Calculations on tetragonal HfTiCo2Ge4 (P4mm) with PBEsol yield a computed E_g of 0.00 eV.
With HSE06, we obtain for CsHoMgCl6 (P312) (remark: 4f levels left out) a computed E_g of 6.81 eV.
Calculations on black P (Cmce) with r2SCAN+D3(BJ) yield a computed E_g of 0.00 eV. In the lab, P (Cmce) shows a band gap of 0.33 eV (black phosphorus (orthorhombic), 4.4 K, scanning tunneling spectroscopy).
Calculations on cubic Ag3TaSe4 (P-43m) with HSE06 yield a computed E_g of 2.50 eV.
Calculations on triclinic C12H9BrN2 (P-1) with HSE06 yield a computed E_g of 2.95 eV.
Calculations on Mg2PbSe4 (I-42m) with MS-PBEl yield a computed E_g of 1.27 eV.
Calculations on monoclinic Hf2Mo3Si4 (P2_1/c) with r2SCAN yield a computed E_g of 0.00 eV.
With LDA, we obtain for monoclinic Be2Zn3CdSe2Te4 (C2) (uniaxially strained by +2% along [100]) a computed E_g of 1.10 eV.
With HSE12s, we obtain for tetragonal Co2ZrSi2 (I4/mmm) a computed E_g of 0.00 eV.
Calculations on trigonal Pb5SnS5Se (P3m1) with PBEsol (remark: doubtful: the gap is so narrow that the bands may be crossed or inverted) yield a computed E_g of 0.07 eV.
Calculations on TiAl2 (Cmmm) (at 3 GPa) with PBEsol yield a computed E_g of 0.00 eV.
With LAK, we obtain for trigonal Sc3GaAl2N6 (P-3m1) (using the Sc3InAl2N6 cell parameters) a computed E_g of 1.69 eV.
With HSE06, we obtain for rhombohedral Y6CoO12 (R-3) (using the Sc6CoO12 cell parameters) (remark: doubtful: the run may have ended in a false, metastable or unconverged electronic or spin state) a computed E_g of 0.00 eV.
Calculations on monoclinic Y4GeSb2Se (P2/m) with HSE06 yield a computed E_g of 0.00 eV.
With HSE06, we obtain for rhombohedral K3AuS2 (R-3c) a computed E_g of 3.58 eV.
Calculations on ScSI (R-3m) with DD-RSH-CAM yield a computed E_g of 3.09 eV.
Calculations on triclinic C10H16Cl4N6Pd (P-1) with HSE06 yield a computed E_g of 2.38 eV.
With HSE06, we obtain for the (10-10) face of rhombohedral La2AsBi (R-3m) (7.7 Å thick film) a computed E_g of 0.00 eV.
Calculations on monoclinic Pt5In (C2/m) with r2SCAN yield a computed E_g of 0.00 eV.
With HSE06, we obtain for a (0001) film of Rh2In3 (about 11 Å thick, with Ga for the outermost In) a computed E_g of 0.00 eV.
Calculations on BaMgCu2 (C2/m) with HSE06 yield a computed E_g of 0.00 eV.
With HSE06, we obtain for trigonal CsRbSeF6 (P3m1) a computed E_g of 5.65 eV.
Calculations on orthorhombic BaGa2S2Se2 (Cccm) with HSE06 yield a computed E_g of 3.20 eV.
With rVV10, we obtain for orthorhombic LaSc2O4 (Cmcm) a computed E_g of 0.00 eV.